Computed values

crystal, symmetry, system, method, result, experimental value
rubidium titanium bromide (RbTiBr3), "P6_3/mmc, #194", -1.6% biaxial strain parallel to (11-20), PBEsol+DMFT, Sommerfeld coefficient γ 50.55 mJ/(mol K²), -
Ba2TeSe, R-3m, -, r²SCAN+rVV10, isochoric heat capacity C_V at T = 50 K 59.2 J/(mol K); isochoric heat capacity C_V at T = 100 K 86.4 J/(mol K); isochoric heat capacity C_V at T = 200 K 96.0 J/(mol K); isochoric heat capacity C_V at T = 298 K 98.0 J/(mol K); isochoric heat capacity C_V at T = 600 K 99.2 J/(mol K); isochoric heat capacity C_V at T = 1000 K 99.6 J/(mol K), -
BaNiZnGa2 intermetallic, "P4/mmm, #123", -, DFT-r2SCAN, convex hull distance ΔE_hull 125 meV/atom; cohesive energy E_c 3.09 eV per atom; DOS at E_F 0.36 per eV per atom; Sommerfeld constant without mass enhancement 4.20 mJ/(mol K²); ρ_calc 6.37 g/cm3, -
hexagonal Y3Ge5, "P-62c, #190", -, DFT-r2SCAN, convex hull distance ΔE_hull 0.0 meV/atom; cohesive energy E_c 4.74 eV per atom; DOS at E_F 0.22 per eV per atom; Sommerfeld constant without mass enhancement 4.16 mJ/(mol K²); ρ_calc 6.09 g/cm3, -
MgIn12Sn6, R-3, -, DFT-r2SCAN, cohesive energy E_c 2.58 eV per atom; DOS at E_F 0.46 per eV per atom; Sommerfeld constant without mass enhancement 20.7 mJ/(mol K²); ρ_calc 6.76 g/cm3; formation energy with SOC 0.059 eV per atom, -
wurtzite InP, P63mc, -, DFT-r2SCAN, lowest optical-branch frequency at the BZ center (negative for an imaginary mode) 54.36 1/cm; average linear CTE at 300 K 4.592 ppm/°C; linear thermal expansion coefficient perpendicular to the c axis at 300 K 4.588 ppm/°C; α_c at 300 K 4.600 ppm/°C; Grüneisen constant γ at 300 K 0.638; C_p at 300 K 45.26 J/(mol K), "InP (F-43m): linear thermal expansion coefficient 4.6 10⁻⁶/K (300 K), linear thermal expansion coefficient 4.75 10⁻⁶/K (288 to 923 K), Grüneisen parameter 0.6 (high-temperature value, thermal expansion); InP (sphalerite, F-43m): linear thermal expansion coefficient 4.6 10⁻⁶/K (300 K); InP (zincblende, F-43m): heat capacity 45.2 J/(mol K) (300 K)"
barium iridium gallium nitride (Ba2IrGaN), "P4/mmm, #123", -, r²SCAN+rVV10, convex hull distance ΔE_hull 122 meV/atom; cohesive energy E_c 4.51 eV per atom; DOS at E_F 0.46 per eV per atom; Sommerfeld constant without mass enhancement 5.40 mJ/(mol K²); ρ_calc 7.18 g/cm3; formation energy with SOC -0.528 eV per atom, -
MoCo5Pt6 intermetallic, "Immm, #71", -, PBEsol+DMFT, Sommerfeld coefficient γ 164.5 mJ/(mol K²), -